Computed values

Q: What does r²SCAN give for Ti6Al2O [P-3m1]?
A: The average volume of titanium atoms by Bader partitioning is 13.5 Å3, the average volume of aluminum atoms by Bader partitioning is 22.0 Å3 and the average volume of oxygen atoms by Bader partitioning is 9.8 Å3.

Task: estimate the rVV10 result for HfV3S3Se5 [Pm].
Answer: B0 39 GPa

Task: estimate the r²SCAN result for PdCuAu [Cmcm].
Answer: atomic volume 14.8 A^3/atom

Q: What does r²SCAN give for La6NiZn5 [Immm]?
A: The electric field gradient Vzz at Ni is -1.96 ×10²¹ V/m², the EFG asymmetry (Ni) is 0.56, the Ni NQCC (absolute value) is 7.67 MHz and the highest-frequency Ni NQR line is 4.03 MHz.

Task: estimate the r²SCAN+U result for MnAlPaO5 [C2/c].
Answer: energy above hull (E_hull) 272 meV per atom, volumetric mass density 7.27 g/cm^3 and formation energy E_f calculated with spin–orbit coupling (SOC) -3.069 eV atom⁻¹

Q: What does r²SCAN give for Y11Co4Al9 [Cmmm]?
A: The 4d-projected local density of states at the Fermi level per eV per yttrium atom is 0.52, the 3d-projected local density of states at the Fermi level per eV per cobalt atom is 0.66 and the 3p-projected local density of states at the Fermi level per eV per aluminum atom is 0.29.

Task: estimate the r²SCAN result for Hf3CoNi2 [P4/mmm].
Answer: ε″ (interband, 0.5 eV) 79, ε″ (interband, 0.75 eV) 51, ε″ (interband, 1 eV) 27, ε″ (interband, 1.25 eV) 13, ε″ (interband, 1.5 eV) 10 and ε″ (interband, 2 eV) 13

Task: estimate the r²SCAN+D3(BJ)-ATM result for CaF2 [Fm-3m].
Answer: static relative permittivity 7.1
Experimentally, it has a static permittivity of 6.8 (at 300 K, by the method of substitution, on single crystals).